compound	symmetry	system	method	cell volume per atom [Å³ per atom]	observed
Cr2RhIr5	Amm2	-	r2SCAN	13.6	-
Al2LuLaO6	P-3m1, No. 164	pressure: 10 GPa	HSE06	11.8	-
MoVTiTe6	Cm, No. 8	-	BEEF-vdW	27.3	-
BiCo13La6	I4/mcm, No. 140	-	r2SCAN	19.2	-
Sr2Cu4AsP3	P-4m2	-	r2SCAN	17.2	-
Sc4Ge3	I-43d	-	r2SCAN	20.1	-
Np4AgO12	P-1, No. 2	-	r2SCAN	16.4	-
AuRhS2O8	C2/m, No. 12	-	r2SCAN	13.9	-
Ca2GeAl	Cmcm, No. 63	-	PBEsol	23.2	-
Sr2Pb4Sb3As	Cm	-	PET-OMAD-S (machine-learned potential)	32.8	-
W3NaS7	P1, No. 1	-	r2SCAN+rVV10	23.5	-
ordered Pd5AuSe0.5S0.5	I4/mmm, No. 139	uniaxial [001] strain of +2%	PET-OMat-S (machine-learned potential)	16.3	-
antimony tribromide	P-1, No. 2	pressure: 2 GPa	rVV10	31.0	SbBr3 (P212121) at ambient pressure: volume 34.39 Å³/atom (diffraction)
RuCuBaO5	P-1, No. 2	-	r2SCAN	12.9	-
LaTmSc2O6	Pmc21	-	r2SCAN	12.6	-
BeHg2Te3	Cc, No. 9	-	r2SCAN	30.4	-
V3N2	R-3c, No. 167	-	PBEsol	9.6	-
CaLaSe2	P4/mmm	-	PBEsol	26.5	-
PdV5	Cmmm, No. 65	-	r2SCAN	13.4	-
In2TlCs3I6	C2/m, No. 12	-	r2SCAN+rVV10	48.5	-
gamma-Ti3O5	C2/c	-	r2SCAN+U	10.9	volume 10.68 Å³/atom (300 K, diffraction)
Nb2Te2Se	C2/m, No. 12	-	r2SCAN+rVV10	23.0	-
AuAs3Te4	I4/mmm, No. 139	-	r2SCAN+rVV10	24.7	-
Na4Rh3TcS8	R-3m	-	r2SCAN	17.8	-